Computed values

We ran r²SCAN on alpha-strontium aluminate and found that its elastic constant (C11) is 168 GPa, its elastic constant (C12) is 72.9 GPa, its elastic constant (C13) is 56.2 GPa, its elastic constant (C22) is 145 GPa, its elastic constant (C23) is 41.5 GPa and its elastic constant (C33) is 135 GPa.
When CaMn7O12 (Im-3) is calculated with r²SCAN (remark: not the ground state), the volume is 10.0 Å³ per atom. Experiment gives CaMn7O12 (R-3) a volume of 10.01 Å³/atom (293 K, diffraction).
We ran r²SCAN on Al9LaCa2 (R-3m) (remark: metallic, and in good metals electrons carry most of the heat) and found that its electronic thermal conductivity by Wiedemann Franz at 300 K is 22 W/(m K), its bulk over shear modulus is 1.64, its longitudinal sound speed is 6.30 km/s, its transverse sound speed is 3.65 km/s, its mean sound speed is 4.05 km/s, its Debye temperature is 441 K and its minimum lattice thermal conductivity is 1.0 W/(m K).
When C18H12F4 (P-1) is calculated with HSE06+D3(BJ) (remark: doubtful), the hole mass (harmonic mean over directions) is 0.699 m_e.
We ran HSE06 on the (110) surface of Mg2Nb2O7 (C2/m) (15.5 Å film) and found that its surface ionization energy is 8.32 eV.
When BePt5Mg3 (P-62m) is calculated with r²SCAN, the density is 13.21 g/cm³, the energy above competing phases is 35 meV/atom, the cohesive energy is 4.94 eV/atom and the states at Fermi level is 0.35 per eV per atom.
We ran PET-OMat-S (machine-learned potential) on neutral H_i in ZnRh2Ba (R3m) (32-atom cell, chemical potentials of the pure elements) and found that its defect formation energy is -0.46 eV.
We ran r²SCAN on Pd3Fe (P6_3/mmc) and found that its plasma frequency is 4.78 eV, its rms Fermi velocity is 5.05 ×10⁵ m/s, its resistivity times mean free path is 14.8 ×10⁻¹⁶ Ω m², its lowest plasma frequency is 4.27 eV, its highest plasma frequency is 5.01 eV and its resistivity times mean free path along best axis is 13.8 ×10⁻¹⁶ Ω m².